First-principles data

Formula, Symmetry, Case, Method, Remark, Result, experimental value
Fr3GaF6, Fm-3m, -, r2SCAN with spin–orbit coupling, -, valence spin splitting 0.00 meV; valence spin splitting coefficient α 0.00 eV Å; conduction spin splitting 0.00 meV; conduction spin splitting coefficient α 0.00 eV Å, -
rhombohedral GaAlAsP, "R3m, No. 160", -, DFT-r2SCAN, -, rms displacement along one axis at 298 K (Ga) 0.087 Å; rms displacement along one axis at 298 K (Al) 0.088 Å; rms displacement along one axis at 298 K (As) 0.082 Å; rms displacement along one axis at 298 K (P) 0.081 Å, -
thortveitite-type Cd2V2O7, -, positive charge carriers (holes), HSE06 with spin–orbit coupling, -, Seebeck coefficient at 900 K (doping 1e+18 per cm³) 802 μV/K; Seebeck coefficient at 900 K (doping 1e+19 per cm³) 604 μV/K; Seebeck coefficient at 900 K (doping 1e+20 per cm³) 406 μV/K; Seebeck coefficient at 900 K (doping 1e+21 per cm³) 216 μV/K, -
ZrNF, P21/c, -, perturbation theory (r2SCAN), -, "electronic permittivity, as AMSET was given it 5.6", -
rock-salt RbBr, -, -, DFT-r2SCAN, -, lattice constant a 6.940 Å, a = 6.854 Å (298 K)
quartz-type BPO4, "P3121, No. 152", -, DFT-r2SCAN, -, elastic constant (C11) 177 GPa; elastic constant (C12) 38.2 GPa; elastic constant (C13) 49.2 GPa; elastic constant (C33) 242 GPa; elastic constant (C44) 118 GPa; elastic constant (C14) 11.7 GPa, -
cubic Li3PSe4, "P-43m, No. 215", -, revTPSS, -, volume 30.5 Å³/atom, -
Ca2Pd2P, C2/c, -, DFT-r2SCAN, -, states at the Fermi level per eV per atom of its element (Ca 3d) 0.17; states at the Fermi level per eV per atom of its element (Pd 4d) 0.15; states at the Fermi level per eV per atom of its element (P 3p) 0.34, -
orthorhombic TeO3, "Pnma, No. 62", -, DFT-r2SCAN, -, electron Frohlich coupling 1.64; electron polaron binding 117 meV; electron polaron mass 0.87 m_e; mean longitudinal polar phonon 70 meV, -
orthorhombic Sc3OsZn2, "Cmmm, No. 65", -, DFT-r2SCAN, -, resistivity times mean free path along worst axis 31.9 ×10⁻¹⁶ Ω m², -
triclinic C11H10BrF3N2O3S, "P-1, No. 2", -, DFT-HSE06, -, calculated least direct gap 5.07 eV; calculated band gap with spin-orbit coupling 5.04 eV, -
monoclinic MgCu2Au6, "C2/m, No. 12", -, DFT-r2SCAN, -, mean Bader charge (Mg) 1.64 e; mean Bader charge (Cu) 0.30 e; mean Bader charge (Au) -0.37 e, -
orthorhombic Sr2AlGe3, "Pnma, No. 62", -, DFT-r2SCAN, -, states at the Fermi level 0.21 per eV per atom, -
La3Ni4Sn2, C2/m, -, DFT-r2SCAN, -, states at the Fermi level per eV per atom of its element (La 5d) 0.58; states at the Fermi level per eV per atom of its element (La 4f) 0.063; states at the Fermi level per eV per atom of its element (Ni 3d) 0.50; states at the Fermi level per eV per atom of its element (Sn 5s) 0.022; states at the Fermi level per eV per atom of its element (Sn 5p) 0.40, -
trigonal Zn3Cd3SeTe5, "P3m1, No. 156", -, DFT-r2SCAN, -, density 5.609 g/cm³; mean distance to the nearest neighbour 2.683 Å; lattice constant a 4.412 Å; lattice constant c 21.96 Å; mean distance from the Zn site to its 4 nearest neighbours 2.661 Å, -
tetragonal AgZn2GaO4, "I-42m, No. 121", "silver vacancy defect, chemical potentials set by the host's decomposition products", r2SCAN with HSE06 band edges, further charges may be stable, formation energy with Fermi level at valence band top (charge 0) 1.09 eV; formation energy with Fermi level at valence band top (charge -1) 1.93 eV, -
monoclinic TaCo2B2, "P21/m, No. 11", -, DFT-r2SCAN, -, mean Bader charge (Ta) 1.65 e; mean Bader charge (Co) -0.30 e; mean Bader charge (B) -0.53 e, -
KNaSO4, P-3m1, -, DFT-r2SCAN, -, field gradient Vzz (K) -0.27 ×10²¹ V/m²; field gradient's asymmetry (K) 0.00; quadrupole coupling size (K) 0.396 MHz; highest NQR line (K) 0.198 MHz; field gradient Vzz (S) -1.84 ×10²¹ V/m²; field gradient's asymmetry (S) 0.00, -
monoclinic Rb5Li6B11O22, "C2, No. 5", -, vdW-DF-cx, -, formation energy -2.40 eV/atom, -
hexagonal Rb3TcF8, "P63mc, No. 186", -, DFT-r2SCAN, -, mean Bader basin volume (Rb) 25.4 Å³; mean Bader basin volume (Tc) 9.3 Å³; mean Bader basin volume (F) 15.0 Å³, -
monoclinic Cs2Ce2CrSe6, "C2/m, No. 12", -, r2SCAN+rVV10, -, "electrons per atom (filled shells, Cs 5p) 6.0; band centre from the Fermi level (filled shells, Cs 5p) -8.99 eV; electrons per atom (filled shells, Ce 5d) 2.0; electrons per atom (filled shells, Ce 4f) 1.1; band centre from the Fermi level (filled shells, Ce 4f) -0.68 eV; electrons per atom (filled shells, Cr 3d) 4.6", -
monoclinic Sr2AgSb2, "C2/m, No. 12", -, r2SCAN+rVV10, -, "electrons per atom (filled shells, Ag 4d) 9.9; band centre from the Fermi level (filled shells, Ag 4d) -5.71 eV; electrons per atom (filled shells, Sb 5s) 1.7; band centre from the Fermi level (filled shells, Sb 5s) -9.61 eV; electrons per atom (filled shells, Sb 5p) 4.5; band centre from the Fermi level (filled shells, Sb 5p) -2.56 eV", -
Sc8Ga2Bi, C2/m, -, DFT-r2SCAN, -, formation energy -0.40 eV/atom, -
tetragonal ordered Mg0.2Hg0.8Te, "I-4m2, No. 119", positive charge carriers (holes), r2SCAN with spin–orbit coupling, "The undoped crystal's own electrons and holes change the coefficient by 10 μV/K or more up to 10¹⁹ per cm³ at 300 K, up to 10¹⁹ at 600 K and up to 10²⁰ at 900 K, and the second set's often at heavier doping and lower temperature too. Those values, of which some even have their sign reversed, hang on the gap, and on giving electrons and holes the same relaxation time. r2SCAN can close a real gap. HSE06 gives these bands a gap of 0.22 eV", Seebeck coefficient at 300 K (doping 1e+18 per cm³) -29 μV/K; Seebeck coefficient at 300 K (doping 1e+19 per cm³) 188 μV/K; Seebeck coefficient at 300 K (doping 1e+20 per cm³) 93 μV/K; Seebeck coefficient at 300 K (doping 1e+21 per cm³) 29 μV/K, -
orthorhombic HfCoIn, "Cmcm, No. 63", -, DFT-r2SCAN, -, bulk modulus 100 GPa, -
monoclinic ScAu, "P21/m, No. 11", -, DFT-r2SCAN, -, elastic constant (C11) 119 GPa; elastic constant (C12) 87.6 GPa; elastic constant (C13) 70.7 GPa; elastic constant (C22) 170 GPa; elastic constant (C23) 97.7 GPa; elastic constant (C33) 178 GPa, -
triclinic Ag8Hg16In7RhSe32, "P1, No. 1", -, r2SCAN+rVV10, -, largest atomic moment 0.88 μB; magnetisation 0.00 T; size of the spin polarisation at Fermi level 0.00 %; lead of parallel spins over the best other order -6 meV per magnetic atom, -
Rb3GaO3, C2/m, -, r2SCANh, -, calculated least direct gap 3.97 eV; calculated band gap with spin-orbit coupling 3.97 eV; density 4.46 g/cm³; energy above competing phases -29 meV/atom, -
cubic RhF3, "Fd-3m, No. 227", -, DFT-r2SCAN, -, volume 16.9 Å³/atom, RhF3 (R-3c): volume = 11.64 Å³/atom (diffraction)
triclinic La2FeGeO6, "P-1, No. 2", -, r2SCAN+U, -, rms displacement along one axis at 298 K (La) 0.078 Å; rms displacement along one axis at 298 K (Fe) 0.069 Å; rms displacement along one axis at 298 K (Ge) 0.058 Å; rms displacement along one axis at 298 K (O) 0.095 Å, -
SrNb5O8, P4/m, -, DFT-r2SCAN, -, elastic constant (C16) -2.6 GPa, -
rhombohedral BaTa2V2O11, "R-3m, No. 166", -, r2SCAN shifted to the HSE06 gap, -, refractive index at long wavelengths 2.00; electronic permittivity 4.01; refractive index at 589 nm 2.06; birefringence at long wavelengths 0.016; birefringence at 589 nm 0.011; Abbe number 23, -